Task: estimate the DFT (r2SCAN) result for BaAlF6 (R-3m).
Answer: calculated band gap E_g of the nonmetallic spin channel 9.51 eV

Q: What does r²SCAN+rVV10 give for Zr2SeS3 (C2/m) (at 300 K)?
A: The κ_ph is 7.5 W/m-K, the κ_L (isotopically pure) is 7.6 W/m-K, the κ_L at 100 nm grain size is 4.1 W/m-K, the thermal diffusivity due to phonons is 4.8 mm²/s, the volumetric heat capacity at constant volume is 1.57 MJ/(m³ K) and the C_v-weighted anharmonic phonon linewidth as % of frequency is 3.8.

Q: What does DFT (r2SCAN) give for La6CO3N2 (C2/m)?
A: The La 5d partial density of states at the Fermi level per eV per La atom is 0.36, the La 4f partial density of states at the Fermi level per eV per La atom is 0.054, the C 2p partial density of states at the Fermi level per eV per C atom is 0.090, the O 2p partial density of states at the Fermi level per eV per O atom is 0.030 and the N 2p partial density of states at the Fermi level per eV per N atom is 0.036.

Q: What does DFT (r2SCAN) give for Ba2Ag5GaAl4 (Amm2, orthorhombic)?
A: The Ba 5d partial density of states at the Fermi level per eV per Ba atom is 0.60, the Ag 4d partial density of states at the Fermi level per eV per Ag atom is 0.043, the Ga 4s partial density of states at the Fermi level per eV per Ga atom is 0.056, the Ga 4p partial density of states at the Fermi level per eV per Ga atom is 0.35 and the Al 3p partial density of states at the Fermi level per eV per Al atom is 0.33.

Task: estimate the r²SCAN+SOC result for Ca3BiAs (Pmmn) (remark: The undoped crystal's own electrons and holes change the coefficient by 10 μV/K or more up to 10¹⁹ per cm³ at 900 K, and the second set's often at heavier doping and lower temperature too. Those values, of which some even have their sign reversed, hang on the gap, and on giving electrons and holes the same relaxation time. r2SCAN usually makes a gap too narrow. HSE06 gives these bands a gap of 0.90 eV).
Answer: intrinsic thermopower at 600 K -139 μV K⁻¹ and intrinsic thermopower at 900 K -161 μV K⁻¹

Q: What does hybrid DFT (HSE06) give for a (110)-oriented FeCoPdNi surface (P4mm, tetragonal) (3.6 Å film) (remark: doubtful)?
A: The spin polarisation in the vicinity of the Fermi level is -32.40 %.

Task: estimate the HSE06+SOC result for electrons in Sb2O3 (Pccn).
Answer: thermoelectric power at 300 K and a carrier density of 1e+18 cm⁻³ -431 μV K⁻¹, thermoelectric power at 300 K and a carrier density of 1e+19 cm⁻³ -245 μV K⁻¹, thermoelectric power at 300 K and a carrier density of 1e+20 cm⁻³ -106 μV K⁻¹ and thermoelectric power at 300 K and a carrier density of 1e+21 cm⁻³ -28 μV K⁻¹

Task: estimate the DFT (r2SCAN) result for Sr3Ga3Si (C2/m, monoclinic).
Answer: DOS at the Fermi level 0.44 per eV per atom

Q: What does Stillinger-Weber (force field) give for Cd3Hg2Zn3S8 (P3m1, trigonal)?
A: The cell volume per atom is 22.9 Å³/atom.

Task: estimate the DFT (PBEsol) result for a neutral palladium vacancy (5-fold site) in Y2Pd3CuGa4 (P-4m2, tetragonal) (30-atom cell, from the pure elements).
Answer: ΔE_f 1.66 eV

Task: estimate the r²SCAN+U result for GaV2O5 (C2/c, monoclinic) (remark: without LO-TO splitting).
Answer: top zone-centre optical mode 888 cm^-1

Q: What does DFT (PBEsol) give for Rh3AgCu2Al2 (Pmmm, orthorhombic) (-0.8% uniaxial strain along [010])?
A: The cell volume per atom is 13.2 Å³/atom.

Task: estimate the N12 result for a (11-20) thin film of CoPt2Ni2Si4 (about 8 Å thick).
Answer: DOS near E_F (about ±0.2 eV) 0.649 states/eV per atom

Task: estimate the vdW-DF3-opt2 result for rocksalt YS.
Answer: elastic constant C33 255 GPa, elastic constant C44 22.5 GPa and elastic constant C66 22.5 GPa
In the lab, YS (Fm-3m) shows a C44 of 30 GPa.

Task: estimate the DFT (r2SCAN) result for Ta6Mo5Mn (Immm).
Answer: DOS at E_F with SOC 0.62 per eV per atom

Task: estimate the DFT (r2SCAN) result for PdAg2Zn3 (P4/mmm).
Answer: electric field gradient (EFG) V_zz at palladium nuclei 2.20 ×10²¹ V/m², palladium electric field gradient (EFG) asymmetry parameter 0.00, absolute value of the nuclear quadrupole coupling constant of palladium 35.1 MHz, highest zero-field quadrupole resonance frequency of the Pd nuclei 10.5 MHz, electric field gradient (EFG) V_zz at silver nuclei 0.71 ×10²¹ V/m² and silver electric field gradient (EFG) asymmetry parameter 0.00